With r²SCAN, we obtain for CaHf<sub>4</sub>N<sub>6</sub> (Cmcm) a r2SCAN band gap without spin-orbit coupling of 1.03 eV. Calculations on C<sub>8</sub>H<sub>21</sub>NO<sub>4</sub>S (P-1) with r²SCAN yield a r2SCAN band gap without spin-orbit coupling of 6.57 eV. With r²SCAN, we obtain for C<sub>18</sub>H<sub>20</sub>Br<sub>2</sub>N<sub>4</sub>O<sub>6</sub> (P-1) a r2SCAN band gap without spin-orbit coupling of 3.39 eV. With r²SCAN, we obtain for kalistrontite (K<sub>2</sub>Sr(SO<sub>4</sub>)<sub>2</sub>) a r2SCAN band gap without spin-orbit coupling of 6.83 eV. Calculations on YSeF (R-3m) with r²SCAN yield a r2SCAN band gap without spin-orbit coupling of 2.12 eV. Calculations on OsPS (P2<sub>1</sub>/c) with r²SCAN yield a r2SCAN band gap without spin-orbit coupling of 1.07 eV. Calculations on C14H12BNO8 (P-1) with r²SCAN yield a r2SCAN band gap without spin-orbit coupling of 3.63 eV. Calculations on BaYZn<sub>3</sub>GaO<sub>7</sub> (P6<sub>3</sub>mc) with r²SCAN yield a r2SCAN band gap without spin-orbit coupling of 2.86 eV. With r²SCAN, we obtain for C<sub>8</sub>H<sub>10</sub>I<sub>2</sub> (C2/c) a r2SCAN band gap without spin-orbit coupling of 3.60 eV. With r²SCAN, we obtain for MoS<sub>2</sub> (P-6m2) a r2SCAN band gap without spin-orbit coupling of 1.34 eV. Calculations on Ca4CdSe5 (R-3m) with r²SCAN yield a r2SCAN band gap without spin-orbit coupling of 2.58 eV. With r²SCAN, we obtain for LaCdSbO (P4/nmm) a r2SCAN band gap without spin-orbit coupling of 1.08 eV. With r²SCAN, we obtain for SrAc2HfO6 (R3) a r2SCAN band gap without spin-orbit coupling of 4.42 eV. With r²SCAN, we obtain for Fr<sub>3</sub>Sn<sub>2</sub>Br<sub>7</sub> (I4/mmm) a r2SCAN band gap without spin-orbit coupling of 1.06 eV. Calculations on PbTe<sub>2</sub> (Pnnm) with r²SCAN yield a r2SCAN band gap without spin-orbit coupling of 0.39 eV. With r²SCAN, we obtain for K<sub>2</sub>SnAs<sub>2</sub>S<sub>6</sub> (P-3) a r2SCAN band gap without spin-orbit coupling of 1.43 eV. When K2SnAs2S6 (P-3) is measured, the optical gap is 1.89 eV (at an unstated temperature, by diffuse reflectance, on a powder).